Q: What does PBEsol+DMFT at 600 K with a fixed double counting, paramagnetic give for Cr$_{4}$CoGaGe$_{2}$ (space group I4/mcm) (double counting: fixed, kelvin: 600)?
A: The paramagnet's gap by DMFT is 0.0 eV, the paramagnet's largest lasting local moment along one axis by DMFT is 2.5 μB and the largest instantaneous local moment along one axis by DMFT is 3.10 μB.

Q: What does PBEsol+DMFT at 600 K with a fixed double counting, paramagnetic give for Y$_{3}$Fe$_{2}$Si$_{3}$ (space group Cmcm) (double counting: fixed, kelvin: 600)?
A: The paramagnet's gap by DMFT is 0.0 eV, the mass enhancement by DMFT is 1.6, the electronic heat capacity coefficient γ by DMFT, per formula unit is 16.3 mJ/(mol K²), the paramagnet's largest lasting local moment along one axis by DMFT is 0.7 μB and the largest instantaneous local moment along one axis by DMFT is 1.96 μB.

Task: estimate the PBEsol+DMFT at 600 K, paramagnetic result for CoO2 (space group Pnnm) (double counting: following, kelvin: 600).
Answer: paramagnet's gap by DMFT 0.0 eV, mass enhancement by DMFT 1.9, electronic heat capacity coefficient γ by DMFT, per formula unit 18.9 mJ/(mol K²), paramagnet's largest lasting local moment along one axis by DMFT 0.6 μB and largest instantaneous local moment along one axis by DMFT 1.53 μB

Q: What does PBEsol+DMFT at 600 K with U = 6.3 eV, paramagnetic give for CrBr$_{2}$ (space group C2/m) (u: 6.3, double counting: following, kelvin: 600)?
A: The paramagnet's gap by DMFT is 1.9 eV, the paramagnet's largest lasting local moment along one axis by DMFT is 4.0 μB and the largest instantaneous local moment along one axis by DMFT is 4.05 μB.

Q: What does PBEsol+DMFT at 600 K with J = 0.2 eV, paramagnetic give for NiMo$_{2}$O$_{6}$ (space group P4$_{2}$/mnm) (j: 0.2, double counting: following, kelvin: 600)?
A: The paramagnet's gap by DMFT is 0.0 eV, the mass enhancement by DMFT is 3.3, the electronic heat capacity coefficient γ by DMFT, per formula unit is 52.3 mJ/(mol K²), the paramagnet's largest lasting local moment along one axis by DMFT is 1.3 μB and the largest instantaneous local moment along one axis by DMFT is 1.58 μB.

Task: estimate the PBEsol+DMFT at 600 K with U = 12 eV, paramagnetic result for Sr3NiH2O3 (space group P4/mmm) (u: 12.0, double counting: following, kelvin: 600).
Answer: paramagnet's gap by DMFT 0.0 eV, mass enhancement by DMFT 2.3, electronic heat capacity coefficient γ by DMFT, per formula unit 7.1 mJ/(mol K²), paramagnet's largest lasting local moment along one axis by DMFT 0.4 μB and largest instantaneous local moment along one axis by DMFT 1.07 μB

Q: What does PBEsol+DMFT at 600 K, paramagnetic give for CoSbO4 (space group I41md) (double counting: following, kelvin: 600)?
A: The paramagnet's gap by DMFT is 2.0 eV, the paramagnet's largest lasting local moment along one axis by DMFT is 3.7 μB and the largest instantaneous local moment along one axis by DMFT is 3.75 μB.

Q: What does PBEsol+DMFT at 600 K with a fixed double counting, paramagnetic give for NaFe$_{2}$AsN (space group Cmcm) (double counting: fixed, kelvin: 600)?
A: The paramagnet's gap by DMFT is 0.0 eV, the mass enhancement by DMFT is 2.4, the electronic heat capacity coefficient γ by DMFT, per formula unit is 27.9 mJ/(mol K²), the paramagnet's largest lasting local moment along one axis by DMFT is 1.0 μB and the largest instantaneous local moment along one axis by DMFT is 2.09 μB.

Q: What does PBEsol+DMFT at 600 K with a fixed double counting, paramagnetic give for TiVAs2 (space group P-3m1) (double counting: fixed, kelvin: 600)?
A: The paramagnet's gap by DMFT is 0.0 eV, the mass enhancement by DMFT is 2.7, the electronic heat capacity coefficient γ by DMFT, per formula unit is 23.5 mJ/(mol K²), the paramagnet's largest lasting local moment along one axis by DMFT is 1.6 μB and the largest instantaneous local moment along one axis by DMFT is 2.35 μB.

Q: What does PBEsol+DMFT at 600 K with a fixed double counting, paramagnetic give for TiMn$_{2}$ Laves phase (double counting: fixed, kelvin: 600)?
A: The paramagnet's gap by DMFT is 0.0 eV, the mass enhancement by DMFT is 1.4, the electronic heat capacity coefficient γ by DMFT, per formula unit is 13.3 mJ/(mol K²), the paramagnet's largest lasting local moment along one axis by DMFT is 0.5 μB and the largest instantaneous local moment along one axis by DMFT is 2.05 μB.

Task: estimate the PBEsol+DMFT at 600 K, paramagnetic result for MnTcBr$_{6}$ (space group P312) (double counting: following, kelvin: 600).
Answer: paramagnet's gap by DMFT 1.7 eV, paramagnet's largest lasting local moment along one axis by DMFT 4.8 μB and largest instantaneous local moment along one axis by DMFT 4.83 μB

Q: What does PBEsol+DMFT at 600 K with a fixed double counting, paramagnetic give for TiCo$_{2}$Ni (space group P4/mmm) (double counting: fixed, kelvin: 600)?
A: The paramagnet's gap by DMFT is 0.0 eV, the mass enhancement by DMFT is 1.7, the electronic heat capacity coefficient γ by DMFT, per formula unit is 25.7 mJ/(mol K²), the paramagnet's largest lasting local moment along one axis by DMFT is 0.5 μB and the largest instantaneous local moment along one axis by DMFT is 1.61 μB.

Q: What does PBEsol+DMFT at 600 K with a fixed double counting, paramagnetic give for Mg$_{6}$Ni$_{23}$ (space group Fm$\bar{3}$m) (double counting: fixed, kelvin: 600)?
A: The paramagnet's gap by DMFT is 0.0 eV, the mass enhancement by DMFT is 1.8, the electronic heat capacity coefficient γ by DMFT, per formula unit is 141.2 mJ/(mol K²), the paramagnet's largest lasting local moment along one axis by DMFT is 0.3 μB and the largest instantaneous local moment along one axis by DMFT is 1.03 μB.

Task: estimate the PBEsol+DMFT at 600 K with a fixed double counting, paramagnetic result for NbCo$_{2}$Pt (space group P4/mmm) (double counting: fixed, kelvin: 600).
Answer: paramagnet's gap by DMFT 0.0 eV, mass enhancement by DMFT 1.5, electronic heat capacity coefficient γ by DMFT, per formula unit 16.5 mJ/(mol K²), paramagnet's largest lasting local moment along one axis by DMFT 0.3 μB and largest instantaneous local moment along one axis by DMFT 1.72 μB

Task: estimate the PBEsol+DMFT at 600 K with a fixed double counting, paramagnetic result for Cr$_{5}$Ga$_{3}$ (space group I4/mcm) (double counting: fixed, kelvin: 600).
Answer: paramagnet's gap by DMFT 0.0 eV, paramagnet's largest lasting local moment along one axis by DMFT 3.3 μB and largest instantaneous local moment along one axis by DMFT 3.62 μB

Q: What does PBEsol+DMFT at 600 K, paramagnetic give for LiNiFeO$_{4}$ (space group P2/m) (double counting: following, kelvin: 600)?
A: The paramagnet's gap by DMFT is 0.4 eV, the paramagnet's largest lasting local moment along one axis by DMFT is 4.7 μB and the largest instantaneous local moment along one axis by DMFT is 4.70 μB.

Q: What does PBEsol+DMFT at 600 K with a fixed double counting, paramagnetic give for CoNi5Cu (space group Cm) (double counting: fixed, kelvin: 600)?
A: The paramagnet's gap by DMFT is 0.0 eV, the mass enhancement by DMFT is 2.3, the electronic heat capacity coefficient γ by DMFT, per formula unit is 123.5 mJ/(mol K²), the paramagnet's largest lasting local moment along one axis by DMFT is 1.2 μB and the largest instantaneous local moment along one axis by DMFT is 1.72 μB.

Q: What does PBEsol+DMFT at 1200 K with a fixed double counting, paramagnetic give for Fe7Al (space group Im-3m) (double counting: fixed, kelvin: 1200)?
A: The paramagnet's gap by DMFT is 0.0 eV, the paramagnet's largest lasting local moment along one axis by DMFT is 2.1 μB and the largest instantaneous local moment along one axis by DMFT is 2.49 μB.

Task: estimate the PBEsol+DMFT at 600 K with U = 8.5 eV and a fixed double counting, paramagnetic result for La$_{3}$Co$_{4}$Ge$_{4}$ (space group I4/mmm) (u: 8.5, double counting: fixed, kelvin: 600).
Answer: paramagnet's gap by DMFT 0.0 eV, mass enhancement by DMFT 1.9, electronic heat capacity coefficient γ by DMFT, per formula unit 73.0 mJ/(mol K²), paramagnet's largest lasting local moment along one axis by DMFT 0.5 μB and largest instantaneous local moment along one axis by DMFT 1.50 μB

Task: estimate the PBEsol+DMFT at 600 K, paramagnetic result for TlMnF$_{4}$ (space group C2/c) (double counting: following, kelvin: 600).
Answer: paramagnet's gap by DMFT 2.4 eV, paramagnet's largest lasting local moment along one axis by DMFT 3.9 μB and largest instantaneous local moment along one axis by DMFT 3.98 μB

Q: What does PBEsol+DMFT at 600 K with a fixed double counting, paramagnetic give for L21 Co$_{2}$ZrAl (double counting: fixed, kelvin: 600)?
A: The paramagnet's gap by DMFT is 0.0 eV, the mass enhancement by DMFT is 1.8, the electronic heat capacity coefficient γ by DMFT, per formula unit is 24.8 mJ/(mol K²), the paramagnet's largest lasting local moment along one axis by DMFT is 0.4 μB and the largest instantaneous local moment along one axis by DMFT is 1.45 μB.

Q: What does PBEsol+DMFT at 600 K with a fixed double counting, paramagnetic give for Ni$_{2}$CoGe (space group I4/mmm) (double counting: fixed, kelvin: 600)?
A: The paramagnet's gap by DMFT is 0.0 eV, the mass enhancement by DMFT is 2.2, the electronic heat capacity coefficient γ by DMFT, per formula unit is 23.9 mJ/(mol K²), the paramagnet's largest lasting local moment along one axis by DMFT is 0.8 μB and the largest instantaneous local moment along one axis by DMFT is 1.56 μB.

Task: estimate the PBEsol+DMFT at 600 K, paramagnetic result for VO (space group Pm$\bar{3}$m) (double counting: following, kelvin: 600).
Answer: paramagnet's gap by DMFT 0.0 eV, mass enhancement by DMFT 1.6, electronic heat capacity coefficient γ by DMFT, per formula unit 5.3 mJ/(mol K²), paramagnet's largest lasting local moment along one axis by DMFT 0.4 μB and largest instantaneous local moment along one axis by DMFT 1.80 μB

Q: What does PBEsol+DMFT at 600 K, paramagnetic give for Cu2NiO4 (space group Fd-3m) (double counting: following, kelvin: 600)?
A: The paramagnet's gap by DMFT is 0.0 eV, the paramagnet's largest lasting local moment along one axis by DMFT is 2.7 μB and the largest instantaneous local moment along one axis by DMFT is 2.79 μB.

Task: estimate the PBEsol+DMFT at 600 K with a fixed double counting, paramagnetic result for ThMnC$_{2}$ (space group Amm2) (double counting: fixed, kelvin: 600).
Answer: paramagnet's gap by DMFT 0.0 eV, mass enhancement by DMFT 3.0, electronic heat capacity coefficient γ by DMFT, per formula unit 40.1 mJ/(mol K²), lasting local moment by DMFT 1.6 μB and instantaneous local moment by DMFT 2.42 μB

Task: estimate the PBEsol+DMFT at 600 K, paramagnetic result for Sr$_{2}$CrMoO$_{6}$ (space group Fm$\bar{3}$m) (double counting: following, kelvin: 600).
Answer: paramagnet's gap by DMFT 0.0 eV and paramagnet's largest lasting local moment along one axis by DMFT 2.6 μB

Task: estimate the PBEsol+DMFT at 600 K with a fixed double counting, paramagnetic result for NiTiS$_{3}$ (space group C2/m) (double counting: fixed, kelvin: 600).
Answer: paramagnet's gap by DMFT 0.0 eV, mass enhancement by DMFT 1.8, electronic heat capacity coefficient γ by DMFT, per formula unit 11.0 mJ/(mol K²), paramagnet's largest lasting local moment along one axis by DMFT 0.5 μB and largest instantaneous local moment along one axis by DMFT 1.45 μB

Q: What does PBEsol+DMFT at 600 K with a fixed double counting, paramagnetic give for CsNi$_{2}$Se$_{2}$ (space group I4/mmm) (double counting: fixed, kelvin: 600)?
A: The paramagnet's gap by DMFT is 0.0 eV, the mass enhancement by DMFT is 1.9, the electronic heat capacity coefficient γ by DMFT, per formula unit is 33.4 mJ/(mol K²), the paramagnet's largest lasting local moment along one axis by DMFT is 0.4 μB and the largest instantaneous local moment along one axis by DMFT is 1.07 μB.
Measurements on CsNi2Se2 (I4/mmm) find a band gap of 0 eV (metallic, no gap).

Q: What does PBEsol+DMFT at 600 K, paramagnetic give for LiPdO2 (space group C2/m) (double counting: following, kelvin: 600)?
A: The paramagnet's gap by DMFT is 0.8 eV, the paramagnet's largest lasting local moment along one axis by DMFT is 0.8 μB and the largest instantaneous local moment along one axis by DMFT is 1.20 μB.

Q: What does PBEsol+DMFT at 600 K with a fixed double counting, paramagnetic give for WMn2B2 (space group P42/mnm) (double counting: fixed, kelvin: 600)?
A: The paramagnet's gap by DMFT is 0.0 eV, the mass enhancement by DMFT is 3.0, the electronic heat capacity coefficient γ by DMFT, per formula unit is 44.5 mJ/(mol K²), the paramagnet's largest lasting local moment along one axis by DMFT is 1.4 μB and the largest instantaneous local moment along one axis by DMFT is 2.37 μB.

Q: What does PBEsol+DMFT at 600 K with a fixed double counting, paramagnetic give for ThCo$_{3}$Ni$_{2}$ (space group P6/mmm) (double counting: fixed, kelvin: 600)?
A: The paramagnet's gap by DMFT is 0.0 eV, the mass enhancement by DMFT is 1.9, the electronic heat capacity coefficient γ by DMFT, per formula unit is 56.4 mJ/(mol K²), the paramagnet's largest lasting local moment along one axis by DMFT is 0.6 μB and the largest instantaneous local moment along one axis by DMFT is 1.56 μB.

Q: What does PBEsol+DMFT at 600 K with U = 4.4 eV, paramagnetic give for natalyite (NaVSi$_{2}$O$_{6}$) (u: 4.4, double counting: following, kelvin: 600)?
A: The paramagnet's gap by DMFT is 1.1 eV, the paramagnet's largest lasting local moment along one axis by DMFT is 2.0 μB and the largest instantaneous local moment along one axis by DMFT is 2.15 μB.